Compound, Symmetry, System, Theory, Remark, Result, measured
olivine lithium iron(II) phosphate, -, -, LDA, -, formation enthalpy -2.15 eV/atom, "formation enthalpy -1616 kJ/mol (triphylite, 298 K)"
LaHS2, P21/m, -, r2SCAN, -, lowest zone-center optical phonon frequency (negative if imaginary) 71.04 cm^-1; direction-averaged optical dielectric constant 5.026; n∞ (orientational average) 2.242, -
MgPuBr4, P2/m, -, r²SCAN+rVV10, -, energy above the convex hull 53 meV atom⁻¹; cohesive energy Ec 3.63 eV/atom; mass per unit volume 5.48 g/cm³; ΔEf with SOC -1.666 eV/atom, -
Cs2NpI2Br4, I4/mmm, -, r²SCAN+U, -, Cs-site Vzz 1.15 ×10²¹ V/m²; ηQ(Cs) 0.00; absolute value of the nuclear quadrupole coupling constant of cesium 0.095 MHz; highest Cs NQR frequency 0.020 MHz; I-site Vzz 14.1 ×10²¹ V/m²; ηQ(I) 0.00, -
HfNiGe, F-43m, -, r2SCAN, -, 1D u_rms(Hf) at 298 K 0.059 Å; 1D u_rms(Ni) at 298 K 0.063 Å; 1D u_rms(Ge) at 298 K 0.063 Å, -
BaTiO3/KTaxNb1−xO3 (x = 0.5) heterojunction (substrate: BaTiO3(001)), -, -, a dielectric-dependent hybrid with spin–orbit coupling, -, valence-band edge of the first layer above that of the second layer 0.232 eV; calculated band gap Eg of the first layer 3.187 eV; calculated band gap Eg of the second layer 3.287 eV, -
Zr3Ti3MnSb2, P-62m, "double counting: fixed, bands: pbesol, kelvin: 600", "PBEsol+DMFT at 600 K with a fixed double counting, paramagnetic", -, band gap of the paramagnetic state from DMFT 0.0 eV; DMFT mass enhancement 1/Z 1.33; γ_DMFT per f.u. 24.2 mJ/(mol K²); long-time local moment from DMFT 0.88 μB; instantaneous local moment from dynamical mean-field theory 2.24 μB, -
Pm-3m ZrIr3(100) on Pnma CaZrO3(010), -, -, r²SCAN+rVV10 with HSE06 band edges, this method failed a lab check: a barrier's change between two metals on one substrate, Schottky barrier height for electrons 2.43 eV; Schottky barrier height for holes 3.20 eV, -
SnO2, Fd-3m, "(001) surface, 4.5 Å film", PBEsol, -, surface electron affinity 5.08 eV, SnO2 (P42/mnm): surface electron affinity 5 eV
ErSb/6H-SiC (0001), -, -, r2SCAN, -, specific interfacial energy 1.66 J m-2, -
Fe6IrGa, R-3m, -, r2SCAN, -, formation enthalpy -0.12 eV/atom, -
farringtonite magnesium orthophosphate, -, -, r2SCAN, -, formation enthalpy -2.87 eV/atom, "formation enthalpy -3780 kJ/mol (powder, 298 K, tabulated thermochemical value)"